DFT results

CsBiCuBr₆ in P1, triclinic | r²SCAN+U+rVV10 | V/N: 33.3 Å^3/atom
Sr6N2Po3 in I4/mmm | r²SCAN+rVV10 | V/N: 31.7 Å^3/atom
CaRhSn₂ in Cmcm, orthorhombic | r2SCAN meta-GGA | V/N: 22.2 Å^3/atom
Ni3CuAl2 in Cmmm | r2SCAN meta-GGA | V/N: 11.5 Å^3/atom
La3Pt8Sn3 in C2/m | r2SCAN meta-GGA | V/N: 21.2 Å^3/atom
ZrNb₃Ru₄ in Pmmm, orthorhombic | r2SCAN meta-GGA | V/N: 16.2 Å^3/atom
Zr₆NiAu₂ in P-62m, hexagonal | r2SCAN meta-GGA | V/N: 20.3 Å^3/atom
Ta₂Be₃Al in P6₃/mmc, hexagonal | r2SCAN meta-GGA | V/N: 12.5 Å^3/atom
scandium bismuthide in P6₃/mmc, hexagonal | DFT (PBEsol) | V/N: 26.5 Å^3/atom
C₂₄H₂₈Co₂ in P-1, triclinic | r²SCAN+rVV10 | V/N: 8.6 Å^3/atom
Mg4ZnSe5 in R3m | r²SCANh | V/N: 25.5 Å^3/atom
ordered CsAgZn₀.₅Hg₀.₅Se₂ in C222, orthorhombic | HSE03+SOC | V/N: 28.8 Å^3/atom
Rb₂SrPuO₆ in Fm-3m, cubic | r2SCAN meta-GGA | V/N: 17.4 Å^3/atom
RuAl₂ in I4/mmm, tetragonal, -1% strain applied along the [110] axis | AM05 | V/N: 13.6 Å^3/atom
2H-gallium arsenide, biaxial ε_∥ = +3%, (11-20) plane | DFT (PBEsol) | V/N: 24.0 Å^3/atom [experiment: unstrained GaAs (F-43m): volume 22.59 Å³/atom (diffraction)]
Ba3Nb4O12 in Im-3m | r2SCAN meta-GGA | V/N: 14.0 Å^3/atom
rubidium hexaboride in Pm-3m, cubic | r2SCAN meta-GGA | V/N: 11.1 Å^3/atom
YNbGa in P4/nmm, tetragonal | r2SCAN meta-GGA | V/N: 21.9 Å^3/atom
Mg₂Ir₂In in P4/mbm, tetragonal | r2SCAN meta-GGA | V/N: 18.3 Å^3/atom
C5H8N2O3 in P21 | r²SCAN+rVV10 | V/N: 8.1 Å^3/atom
In3AlN2P2 in Cm | PET-MAD-S 1.6 (machine-learned potential) | V/N: 18.7 Å^3/atom
TiAl3-type Pd₃In | DFT (PBEsol) | V/N: 15.6 Å^3/atom
CaLaN₄ in C2, monoclinic | r2SCAN meta-GGA | V/N: 13.9 Å^3/atom
RhAgIn₂ in P4/mmm, tetragonal | r2SCAN meta-GGA | V/N: 18.2 Å^3/atom